DFT results

plutonium titanium fluoride (PuTiF₇) (space group P2₁, No. 4)
functional: r²SCAN+U
calculated band gap: 1.08 eV

cadmium lead sulfide (CdPb₄S₅) (space group I4/mmm, No. 139), uniaxial strain ∥ [100]: +2%
functional: HSE06
calculated band gap: 1.19 eV

calcium beryllium oxide (CaBeO₂) (space group I4̄2d, No. 122)
functional: HSE06
calculated band gap: 6.74 eV

intermetallic Ti₃Sn (space group Pm3̄m, No. 221), biaxially strained by -1.2% in the (110) plane
functional: PBEsol
calculated band gap: 0.00 eV

Nb₃CTe₃ (space group P2₁/m, No. 11)
functional: HSE06
calculated band gap: 0.00 eV

C₁₆H₁₄N₄ (space group P1̄, No. 2)
functional: HSE06
calculated band gap: 3.35 eV

iron sulfide (FeS) (space group P6̄m2, No. 187), lattice parameters set to TiS values
functional: HSE06
calculated band gap: 0.00 eV
observed: unstrained FeS (hexagonal troilite, P-62c): band gap = 0.04 eV

NiSnCl6 (space group P-31c)
functional: HSE06
calculated band gap: 4.11 eV

ordered BeTe₀.₅Se₀.₅ (space group P4̄m2, No. 115)
functional: HSE06
calculated band gap: 2.60 eV

LiCO₂Br (space group Pmmn, No. 59)
functional: HSE06
calculated band gap: 5.64 eV

rubidium silver scandium chloride (RbAgScCl₅) (space group C2/c, No. 15)
functional: HSE06
calculated band gap: 4.13 eV

ordered GaAs₀.₂₅P₀.₇₅ (space group P4̄3m, No. 215)
functional: DD-RSH-CAM with spin-orbit coupling
calculated band gap: 1.91 eV
observed: GaAs0.25P0.75 (alloy, F-43m): band gap = 2.12 eV (300 K, indirect, single-crystal epitaxial film, optical measurement)

Na3Nd2PmTe6 (space group C2/m)
functional: HSE06
remark: 4f levels left out
calculated band gap: 1.71 eV

C10H8CdCl2I2N2 (space group P21/c)
functional: r²SCAN+rVV10
calculated band gap: 2.81 eV

CuIr3 (space group Cmmm)
functional: LDA
calculated band gap: 0.00 eV

zinc tin sulfide (Zn₂SnS₄) (space group I4̄2m, No. 121)
functional: r²SCANh
calculated band gap: 2.86 eV